{"formula": "Heusler ScCu2Al", "xc": "r²SCAN+SOC", "volume [Å³/atom]": 15}
{"formula": "LaFeSnO5", "sg": "#55", "xc": "r²SCAN+U+rVV10", "volume [Å³/atom]": 13}
{"formula": "orthorhombic GeS2", "sg": "Fdd2", "xc": "revPBE+D3", "volume [Å³/atom]": 25, "experimental value": "volume 24.82 Å³/atom (diffraction)"}
{"formula": "MoSb", "sg": "#129", "xc": "r²SCAN+rVV10", "volume [Å³/atom]": 21}
{"formula": "Ta3Fe5", "sg": "#65", "xc": "DFT (PBEsol)", "volume [Å³/atom]": 13}
{"formula": "C24H12Cl4FeO10S8", "sg": "#12", "xc": "r²SCAN+rVV10", "volume [Å³/atom]": 13}
{"formula": "HfTi2Zn3", "sg": "#123", "xc": "HSEsol", "volume [Å³/atom]": 16}
{"formula": "ZrVB4", "sg": "#191", "xc": "r2SCAN meta-GGA", "volume [Å³/atom]": 9}
{"formula": "CuAgCdGeSe2Te2", "sg": "#1", "case": "+2% uniaxial strain along [010]", "xc": "r2SCAN meta-GGA", "volume [Å³/atom]": 27}
{"formula": "Y6MgCu2", "sg": "#71", "xc": "r2SCAN meta-GGA", "volume [Å³/atom]": 27}
{"formula": "In2Ga2N3Sb", "sg": "#6", "xc": "DFT (PBEsol)", "volume [Å³/atom]": 17}
{"formula": "V5Si", "sg": "#65", "case": "at 4.5 GPa", "xc": "HISS", "volume [Å³/atom]": 12}
{"formula": "Au2AgCu2Sn2", "sg": "#12", "xc": "DFT (PBEsol)", "volume [Å³/atom]": 18}
{"formula": "Zr2C", "sg": "P-3m1", "xc": "DFT (PBEsol)", "volume [Å³/atom]": 17}
{"formula": "Sr2LaSbO6", "sg": "#201", "xc": "r2SCAN meta-GGA", "volume [Å³/atom]": 15}
{"formula": "Ag2HfS2Se", "sg": "#12", "case": "-2% uniaxial strain along [010]", "xc": "DFT (PBEsol)", "volume [Å³/atom]": 22}